Calculated properties

SrNi5As3 in Cmcm was studied in DFT-r2SCAN, where its energy above the ground-state hull equals 0.0 meV per atom, its cohesive energy Ec equals 4.29 eV per atom, its D(EF) equals 0.51 per eV per atom, its γ_band equals 10.89 mJ/(mol K²) and its density equals 7.50 g/cc. When it is measured, the Sommerfeld coefficient is 16.11 mJ/(mol K²) (at low temperatures, from the heat capacity, on a single crystal).
In2Ca6ON in Fm-3m was studied in DFT-r2SCAN, where its energy above the ground-state hull equals 26 meV per atom, its cohesive energy Ec equals 3.68 eV per atom, its D(EF) equals 0.61 per eV per atom, its γ_band equals 14.3 mJ/(mol K²) and its density equals 3.54 g/cc.
Al2Pd5Si in Pbam was studied in DFT-r2SCAN, where its energy above the ground-state hull equals 30 meV per atom, its cohesive energy Ec equals 4.81 eV per atom, its D(EF) equals 0.35 per eV per atom, its γ_band equals 6.56 mJ/(mol K²) and its density equals 8.97 g/cc.
Tl2TeBr in Cmcm was studied in r2SCAN+rVV10, where its energy above the ground-state hull equals 53 meV per atom, its cohesive energy Ec equals 2.74 eV per atom, its D(EF) equals 0.08 per eV per atom, its γ_band equals 0.76 mJ/(mol K²), its density equals 7.78 g/cc and its formation energy with SOC equals -0.494 eV per atom.
Within DFT-r2SCAN, Sn3Au2Y2 in Cmcm is found to have an energy above the ground-state hull of 183 meV per atom, a cohesive energy Ec of 4.20 eV per atom, a D(EF) of 0.30 per eV per atom, a γ_band of 4.97 mJ/(mol K²), a density of 9.28 g/cc and a formation energy with SOC of -0.648 eV per atom.
IrSr3Sb3 in C2/m was studied in r2SCAN+rVV10, where its energy above the ground-state hull equals 106 meV per atom, its cohesive energy Ec equals 4.03 eV per atom, its D(EF) equals 0.46 per eV per atom, its γ_band equals 7.56 mJ/(mol K²), its density equals 6.46 g/cc and its formation energy with SOC equals -0.913 eV per atom.
Within DFT-r2SCAN, AlInAu2 in P2_1/m is found to have an energy above the ground-state hull of 33 meV per atom, a cohesive energy Ec of 3.52 eV per atom, a D(EF) of 0.25 per eV per atom, a γ_band of 2.40 mJ/(mol K²), a density of 11.71 g/cc and a formation energy with SOC of -0.331 eV per atom.
Within r2SCAN+U, RuCrO4 in Cmmm is found to have an energy above the ground-state hull of 7 meV per atom, a D(EF) of 0.34 per eV per atom, a γ_band of 4.80 mJ/(mol K²) and a density of 5.93 g/cc.
Y2Cr4Si3C3 in C2/c was studied in DFT-r2SCAN, where its energy above the ground-state hull equals 64 meV per atom, its cohesive energy Ec equals 5.27 eV per atom, its D(EF) equals 0.20 per eV per atom, its γ_band equals 5.6 mJ/(mol K²) and its density equals 5.43 g/cc.
Within DFT-r2SCAN, AuCo2Si4 in R-3m is found to have an energy above the ground-state hull of 61 meV per atom, a cohesive energy Ec of 4.79 eV per atom, a D(EF) of 0.36 per eV per atom, a γ_band of 5.95 mJ/(mol K²), a density of 7.35 g/cc and a formation energy with SOC of -0.289 eV per atom.
GaLa2Sb4 in P-4m2 was studied in r2SCAN+rVV10, where its energy above the ground-state hull equals 33 meV per atom, its cohesive energy Ec equals 4.15 eV per atom, its D(EF) equals 0.27 per eV per atom, its γ_band equals 4.48 mJ/(mol K²), its density equals 6.82 g/cc and its formation energy with SOC equals -0.909 eV per atom.
GaInRh in Pnma was studied in DFT-r2SCAN, where its energy above the ground-state hull equals 25 meV per atom, its cohesive energy Ec equals 4.07 eV per atom, its D(EF) equals 0.30 per eV per atom, its γ_band equals 2.10 mJ/(mol K²) and its density equals 9.44 g/cc.
Ga5Zn3Sr2 in P-4m2 was studied in DFT-r2SCAN, where its energy above the ground-state hull equals 25 meV per atom, its cohesive energy Ec equals 2.63 eV per atom, its D(EF) equals 0.35 per eV per atom, its γ_band equals 8.3 mJ/(mol K²) and its density equals 5.87 g/cc.
Within DFT-r2SCAN, Mo6W3VNb2 in Immm is found to have an energy above the ground-state hull of 39 meV per atom, a cohesive energy Ec of 6.34 eV per atom, a D(EF) of 0.44 per eV per atom, a γ_band of 12.4 mJ/(mol K²), a density of 11.92 g/cc and a formation energy with SOC of -0.062 eV per atom.
Within DFT-r2SCAN, copper(II) selenide (CuSe) in P6_3mc is found to have an energy above the ground-state hull of 30 meV per atom, a cohesive energy Ec of 3.38 eV per atom, a D(EF) of 0.73 per eV per atom, a γ_band of 3.44 mJ/(mol K²) and a density of 5.89 g/cc. In the lab, CuSe (P63/mmc) shows a cohesive energy of 603 kJ/mol (heats of formation). In the lab, CuSe (klockmannite, P63/mmc) shows a density of 5.99 g/cm³ (natural mineral).
pyrochlore ytterbium ruthenate (Yb2Ru2O7) was studied in DFT-r2SCAN, where its energy above the ground-state hull equals 0.0 meV per atom, its cohesive energy Ec equals 5.59 eV per atom, its D(EF) equals 0.86 per eV per atom, its γ_band equals 22.3 mJ/(mol K²), its density equals 8.55 g/cc and its formation energy with SOC equals -2.317 eV per atom.
AlZn6Mn in P4/mmm was studied in DFT-r2SCAN, where its energy above the ground-state hull equals 72 meV per atom, its cohesive energy Ec equals 1.97 eV per atom, its D(EF) equals 0.30 per eV per atom, its γ_band equals 5.76 mJ/(mol K²) and its density equals 6.84 g/cc.
Ni3Sb2Te2 in C2/m was studied in DFT-r2SCAN, where its energy above the ground-state hull equals 61 meV per atom, its cohesive energy Ec equals 3.58 eV per atom, its D(EF) equals 0.55 per eV per atom, its γ_band equals 9.10 mJ/(mol K²), its density equals 8.14 g/cc and its formation energy with SOC equals -0.202 eV per atom.
Ta2Te in P4/nmm was studied in r2SCAN+rVV10, where its energy above the ground-state hull equals 2 meV per atom, its cohesive energy Ec equals 6.65 eV per atom, its D(EF) equals 0.82 per eV per atom, its γ_band equals 5.76 mJ/(mol K²), its density equals 12.58 g/cc and its formation energy with SOC equals -0.261 eV per atom.
Sc6SbSe3 in P2_1/m was studied in DFT-r2SCAN, where its energy above the ground-state hull equals 94 meV per atom, its cohesive energy Ec equals 4.71 eV per atom, its D(EF) equals 0.61 per eV per atom, its γ_band equals 14.4 mJ/(mol K²), its density equals 4.66 g/cc and its formation energy with SOC equals -1.276 eV per atom.
Within DFT-r2SCAN, Pd16B3 in C2/c is found to have an energy above the ground-state hull of 0.0 meV per atom, a cohesive energy Ec of 4.65 eV per atom, a D(EF) of 0.33 per eV per atom, a γ_band of 14.8 mJ/(mol K²) and a density of 10.91 g/cc.
Within DFT-r2SCAN, La2AgIn3 in P3m1 is found to have an energy above the ground-state hull of 0.0 meV per atom, a cohesive energy Ec of 3.62 eV per atom, a D(EF) of 0.12 per eV per atom, a γ_band of 1.74 mJ/(mol K²) and a density of 7.25 g/cc.
Within DFT-r2SCAN, InCoY in C2/m is found to have an energy above the ground-state hull of 92 meV per atom, a cohesive energy Ec of 4.07 eV per atom, a D(EF) of 0.51 per eV per atom, a γ_band of 3.63 mJ/(mol K²) and a density of 6.85 g/cc.
Pt5Ni6 in P1 was studied in DFT-r2SCAN, where its energy above the ground-state hull equals 31 meV per atom, its cohesive energy Ec equals 5.21 eV per atom, its D(EF) equals 0.73 per eV per atom, its γ_band equals 18.9 mJ/(mol K²), its density equals 15.39 g/cc and its formation energy with SOC equals -0.086 eV per atom.
Within DFT-r2SCAN, Zn2Eu in Imma is found to have an energy above the ground-state hull of 0.0 meV per atom, a cohesive energy Ec of 2.03 eV per atom, a D(EF) of 0.72 per eV per atom, a γ_band of 5.07 mJ/(mol K²) and a density of 7.25 g/cc.
Within r2SCAN+rVV10, Er5Sb3 in P63/mcm is found to have an energy above the ground-state hull of 0.0 meV per atom, a D(EF) of 0.67 per eV per atom, a γ_band of 12.64 mJ/(mol K²), a density of 9.58 g/cc, a total mag. moment w/o 4f contribution of 0.76 μB per formula unit and a formation energy with SOC of -1.066 eV per atom.
Pd3Ag2Se6 in C2/m was studied in DFT-r2SCAN, where its energy above the ground-state hull equals 49 meV per atom, its cohesive energy Ec equals 3.26 eV per atom, its D(EF) equals 0.46 per eV per atom, its γ_band equals 11.9 mJ/(mol K²) and its density equals 7.19 g/cc.
GaTiMn2 in P4/mmm was studied in DFT-r2SCAN, where its energy above the ground-state hull equals 10 meV per atom, its cohesive energy Ec equals 3.77 eV per atom, its D(EF) equals 0.41 per eV per atom, its γ_band equals 3.88 mJ/(mol K²) and its density equals 6.95 g/cc.
Within DFT-r2SCAN, SnIr2Hf2 in P4/mbm is found to have an energy above the ground-state hull of 60 meV per atom, a cohesive energy Ec of 6.88 eV per atom, a D(EF) of 0.15 per eV per atom, a γ_band of 1.70 mJ/(mol K²), a density of 15.29 g/cc and a formation energy with SOC of -0.832 eV per atom.
Cu2YCa in Fm-3m was studied in DFT-r2SCAN, where its energy above the ground-state hull equals 91 meV per atom, its cohesive energy Ec equals 3.59 eV per atom, its D(EF) equals 0.71 per eV per atom, its γ_band equals 6.72 mJ/(mol K²) and its density equals 5.06 g/cc.
Within r2SCAN+rVV10, Bi8GaBa4 in Pmm2 is found to have an energy above the ground-state hull of 57 meV per atom, a cohesive energy Ec of 3.19 eV per atom, a D(EF) of 0.38 per eV per atom, a γ_band of 11.7 mJ/(mol K²), a density of 8.22 g/cc and a formation energy with SOC of -0.722 eV per atom.
Within DFT-r2SCAN, EuAu2In4 in Pnma is found to have an energy above the ground-state hull of 0.0 meV per atom, a cohesive energy Ec of 3.18 eV per atom, a D(EF) of 0.41 per eV per atom, a γ_band of 6.65 mJ/(mol K²), a density of 10.21 g/cc and a formation energy with SOC of -0.540 eV per atom.